First-principles data

Crystal, Space group, System, Theory, Remark, Result, measured
cubic CaTiO3, Pm-3m, on the r2SCAN structure, RPA, -, cohesive energy 6.02 eV atom⁻¹, -
titanium vanadium oxide TiVO3, R3c, -, r²SCAN+U shifted to the HSE06 gap, -, refractive index perpendicular to the c axis at 589 nm 3.54; refractive index n_c at 589 nm 3.19, -
MgTaZn2, P4/mmm, -, DFT-r2SCAN, -, reflectance at a wavelength of 450 nm 56 %; reflectance at a wavelength of 550 nm 49 %; reflectance at a wavelength of 633 nm 50 %; reflectance at a wavelength of 650 nm 51 %, -
In2Si2O7, C2/m, -, DFT-r2SCAN, -, In 5s orbital occupancy per atom 0.5; centroid of the occupied In 5s PDOS (E_VBM = 0) -5.07 eV; In 5p orbital occupancy per atom 0.7; centroid of the occupied In 5p PDOS (E_VBM = 0) -3.33 eV; Si 3p orbital occupancy per atom 0.9; centroid of the occupied Si 3p PDOS (E_VBM = 0) -4.01 eV, -
strontium gallium oxide Sr3Ga4O9, P-1, "Li substituting for Sr (Li(Sr)), site 2i at 0.06 0.05 0.19", DD-RSH-CAM, -, charge-state transition level (0/+) referenced to the VBM 1.87 eV; charge-state transition level (0/+) under the CBM 4.88 eV; charge-state transition level (−/0) referenced to the VBM 3.02 eV; charge-state transition level (−/0) under the CBM 3.73 eV, -
magnesium zinc selenide MgZn2Se3, I-4m2, "neutral Se vacancy (V(Se)) (next to 4 Zn), 30-atom cell", DD-RSH-CAM, -, theoretical maximum gap around the Fermi energy 3.028 eV; theoretical HOMO-LUMO energy gap ΔE_HL 3.028 eV, -
Al2CoO4 spinel, -, -, r²SCAN+U, -, "single-axis rms displacement u_rms (Co, 0 K) 0.038 Å; single-axis rms displacement u_rms (Al, 0 K) 0.042 Å; single-axis rms displacement u_rms (O, 0 K) 0.049 Å", -
scandium tin germanide Sc6Sn2Ge, P-62m, -, DFT-r2SCAN, -, Sc 3d orbital occupancy per atom 1.9; occupied Sc 3d band centre relative to E_F -1.57 eV; Sn 5s orbital occupancy per atom 1.4; occupied Sn 5s band centre relative to E_F -7.81 eV; Sn 5p orbital occupancy per atom 3.5; occupied Sn 5p band centre relative to E_F -2.41 eV, -
C3H5LiO4, P2_1/c, -, r²SCAN+rVV10, -, m*_e (∥ layers) 11 m_0; DOS effective mass m_d* of the conduction band 9.3 m_0; effective density of states in the conduction band at 300 K 7.1e+20 cm⁻³; energy offset of the second conduction band from the first 0.00 eV; hole eff. mass 4.4 m_0; m_h* (∥ layers) 8.0 m_0, -
YSc2Fe9, R-3m, -, DFT-r2SCAN, -, second-order elastic constant C11 194 GPa; second-order elastic constant C12 61.3 GPa; second-order elastic constant C13 78.9 GPa; second-order elastic constant C33 227 GPa; second-order elastic constant C44 61.9 GPa; second-order elastic constant C14 9.9 GPa, -
Ge3Ir2Te3, R-3, "temperature: 300, bands: hse06, carriers: holes, doping: 19", phonons at Γ and the response to a field (r²SCAN+rVV10), -, DC dielectric constant specified in the AMSET settings 24.2; effective polar phonon energy 23 meV, -
strontium zinc phosphide SrZn2P2, P-3m1, -, DFT-r2SCAN, -, Bader partial charge averaged over Sr sites 1.43 e; Bader partial charge averaged over Zn sites 0.63 e; Bader partial charge averaged over P sites -1.35 e, -
silver lead oxide Ag2PbO2, C2/c, mobile holes (h⁺), HSE06 + spin-orbit coupling, -, Seebeck coefficient at 900 K and a carrier concentration of 1e+18 cm⁻³ 755 μV/K; Seebeck coefficient at 900 K and a carrier concentration of 1e+19 cm⁻³ 557 μV/K; Seebeck coefficient at 900 K and a carrier concentration of 1e+20 cm⁻³ 360 μV/K; Seebeck coefficient at 900 K and a carrier concentration of 1e+21 cm⁻³ 169 μV/K, -
Li4GeS4, Pnma, -, rev-vdW-DF2, -, a-axis length 14.040 Å; cell length b 7.722 Å; cell length c 6.154 Å, "a = 14.034, b = 7.755, c = 6.15 Å (diffraction, on the paper's own axes)"
Sr6Sb2AsSe, P2_1/c, -, r²SCAN+rVV10, -, g(E_F) 0.20 per eV per atom, -
Sc2AsSe, P6_3/mmc, "neutral Se vacancy (V(Se)), Se-rich", DFT-r2SCAN, -, formation energy 4.80 eV, -
Cu-Ag compound Cu4Ag3, I4/mmm, -, DFT-r2SCAN, -, absorptive part of the interband relative permittivity at 3 eV 4.6; absorptive part of the interband relative permittivity at 5 eV 4.7, -
film of fcc Pt(100) on tetragonal ZnGa2Te4(100), -, -, r²SCAN+rVV10, -, minimum distance across the interface d_min 2.41 Å; interface dipole 0.342 eV, -
iron zirconium fluoride FeZrF6, P-1, -, r²SCAN+U, -, phonon cutoff frequency 647 1/cm; highest zone-center longitudinal optical phonon frequency 647 1/cm; average phonon frequency ⟨ω⟩ 259 1/cm; Debye temperature from the mean lattice vibrational frequency 497 K; max. phononic bandgap width 79 1/cm; ZPE 48.2 meV per atom, -
amorphous Zr67Al17Ba16 oxide, -, -, DFT-r2SCAN, a learned potential made the glass, static dielectric constant 19.4, -
MgBaP2O7, P2_1/c, at 300 K, DFT-r2SCAN, -, frequency below which phonons contribute 50% of κ_L 48 1/cm, -
copper sulfide CuS2, Pnnm, -, DFT-r2SCAN, -, unscreened Drude plasma energy 4.98 eV; minimum unscreened plasma energy over polarizations 4.43 eV; lowest plasmon excitation energy 2.12 eV; transparency bandwidth above the plasmon resonance 0.40 eV; −ε_1/ε_2 at 633 nm 0.77; solar energy absorption of an opaque layer 48 %, -
manganese arsenide Mn5As, Cmmm, -, DFT-r2SCAN, -, ΔH_f -0.10 eV atom⁻¹, -
Y-Sc-Au-Al compound YScAu4Al2, R-3m, -, DFT-r2SCAN, -, EFG tensor eigenvalue V_zz for Al 1.63 ×10²¹ V/m²; η of the EFG at Al 0.00; absolute value of eQV_zz/h at the aluminum nucleus 5.79 MHz; max. NQR freq. (Al) 1.74 MHz, -
Zr2ZnGe, P21/m, -, DFT-r2SCAN, -, Ge 4p orbital occupancy per atom 3.4; occupied Ge 4p band centre relative to E_F -2.83 eV, -
lanthanum iron carbide LaFe2C2, Fddd, -, DFT-r2SCAN, -, EFG tensor eigenvalue V_zz for La -1.04 ×10²¹ V/m²; η of the EFG at La 0.63; absolute value of eQV_zz/h at the lanthanum nucleus 5.16 MHz; max. NQR freq. (La) 1.06 MHz; EFG tensor eigenvalue V_zz for Fe -2.50 ×10²¹ V/m²; η of the EFG at Fe 0.66, -
ruthenium zinc silicide Ru2ZnSi, Cmcm, -, DFT-r2SCAN, -, second-order elastic constant C11 292 GPa; second-order elastic constant C12 110 GPa; second-order elastic constant C13 218 GPa; second-order elastic constant C22 297 GPa; second-order elastic constant C23 197 GPa; second-order elastic constant C33 321 GPa, -
FeAlW2O8, P-1, -, r²SCAN+U, -, formation energy relative to the convex hull 74 meV per atom; ρ_calc 7.69 g/cm³, -
double perovskite NbInBa2O6, -, F substituting for O (F(O)), r²SCAN with HSE06 band edges, further charges may be stable, emission FWHM at 300 K for hole capture in charge state 0 0.68 eV, -
TiMoMn2, Fm-3m, "double counting: fixed, bands: r2scan, kelvin: 600", r²SCAN+DMFT at 600 K with a fixed double counting, -, magnetic-ion share of the DMFT DOS at the gap edge where that share is smaller (0 if gapless or if a wide band sets the gap) 0.00 %, -
PrCeH2Cl4, P-6m2, -, r²SCAN+rVV10 shifted to the HSE06 gap, 4f levels left out, "E_onset (direct absorption, α = 1/μm) 4.34 eV; theoretical E_onset − E_g 0.02 eV; optical absorption coefficient for vertical transitions at a wavelength of 589 nm 0.00 per μm; ideal solar cell efficiency for a 0.5 μm thick absorber with direct absorption only 0.0 %", -
lead oxide PbO2, Pnma, "(100)-oriented surface, 4.1 Å film", HSE06+BSE, -, lowest direct exciton binding energy 0.887 eV, -